DFT results

Calculations on tetragonal Ti2Cu in I4/mcm with r2SCAN+rVV10 yield a maximum local moment m_max of 0.54 Bohr magnetons, a μ_0M_s of 0.00 T, an absolute DOS spin polarization at EF of 0.0 % and an energy of the lowest non-ferromagnetic order relative to the ferromagnetic state of -15 meV per magnetic atom.
Calculations on omega-phase titanium (-1.5% biaxial strain in the (0001) plane, other dimensions held) with GFN1-xTB (tight binding) yield a lowest zone-centre optic mode frequency (negative when imaginary) of -66.07 cm^-1.
With r2SCAN+U, we obtain for Cs5Co2F12 in P4/m (remark: the magnetic order is undecided) a magnetization M of 0.26 μB/atom.
Calculations on tetragonal Rb2PdI5 in P4/mmm with r2SCAN yield an enthalpy of formation of -0.97 eV/atom.
In experiments on BN (wurtzite, P63mc) at ambient pressure, the bulk modulus is 375 GPa. With PET-OMAD-S (machine-learned potential), we obtain for w-boron nitride in P63mc (at 16 GPa) a K0 of 435 GPa.
Experimentally, NaYS2 (R-3m) has a volume of 22.49 Å³/atom (302 K, diffraction). Calculations on NaYS2 in R-3m with PET-OMAD-S (machine-learned potential) yield a volume of 22.1 Å^3/atom.
Calculations on KCaMnO4 in Fdd2 with r2SCAN (remark: the magnetic order is undecided) yield a magnetization M of 0.29 μB/atom.
Calculations on cubic lithium scandate in Fd-3m with r2SCAN yield a D_calc of 3.40 g/cm3, a ΔE vs. competing phases of 50 meV per atom and a cohesive energy (E_coh) of 6.02 eV/atom.